First-principles data

the learned potential PET-OMATPES, at its own relaxed structure and not DFT's gives MnNiBe intermetallic (space group P4/nmm, tetragonal) a volume after relaxation with a machine-learning potential only of 11.36 Å^3/atom, a MLIP formation energy of the MLIP-relaxed structure of -0.183 eV/atom and an energy above hull after MLIP-only relaxation of 162 meV/atom.

HSEsol predicts that sodium barium phosphide (NaBaP) (space group P63/mmc, hexagonal) has an E_f of -0.84 eV/atom.

r²SCAN gives TiTaCN (space group P3m1, trigonal) (keeping the ZrTaCN lattice) a theoretical electronic band gap of 0.00 eV.

r2SCAN+U+rVV10 predicts that vanadium technetium chloride (VTcCl6) (space group P-31m, trigonal) has a magnetic moment of 0.75 μB/atom.

PBE+D3(BJ) gives a 2D sheet of 1T-NbSe2 (1-layer slab) a cleavage energy Ecl of 0.63 J m-2.

r²SCAN predicts that cubic perovskite BaNbO3 has a ρ(300 K) of 9.9 μΩ·cm.

r²SCAN predicts that ruthenium iridium vanadium oxide (RuIrVO6) (space group P42nm, tetragonal) has a shear modulus of elasticity of 110 GPa and a Young's modulus of elasticity of 292 GPa.

r2SCAN, for the best-conducting or the mean polarisation predicts that Li2Ga2Al (space group R-3m) has a lowest plasmon resonance energy (max-conductivity or avg. polarization) of 13.49 eV.

HSE predicts that cerium thorium oxide (CeTh2O6) (space group I4/mmm, tetragonal) has a theoretical electronic band gap of 3.43 eV.

r2SCAN+rVV10 predicts that BiB3O6 (space group R-3, rhombohedral) has an energy gain upon hole self-trapping of 0.39 eV and a position of the hole polaron level relative to the valence band edge of 2.22 eV.

GGA-PBEsol predicts that half-Heusler TiNiSn (space group F-43m, cubic) has a K0 of 138 GPa. Experimentally, it has a bulk modulus of 124.9 GPa.

r²SCAN gives strontium nickel silicide (SrNi4Si4) (space group I4/m, tetragonal) a cell volume per atom of 14.9 Å^3/atom.

r²SCAN gives the (110) surface plane of Ca2PdAu intermetallic (space group Fm-3m, cubic) a γ_surf of 0.72 J m-2.

r²SCAN predicts that scandium rhodium boride (ScRh3B) (space group P3m1, trigonal) (spin polarisation off) has an E_f of -0.68 eV/atom.

r2SCAN+rVV10 gives rubidium carbide (Rb2C2) (space group P-62m, hexagonal) a magnetic moment of 0.00 μB/atom.

r²SCAN predicts that sodium nickel oxide (Na3NiO3) (space group Cmc21, orthorhombic) has a cell volume per atom of 13.0 Å^3/atom.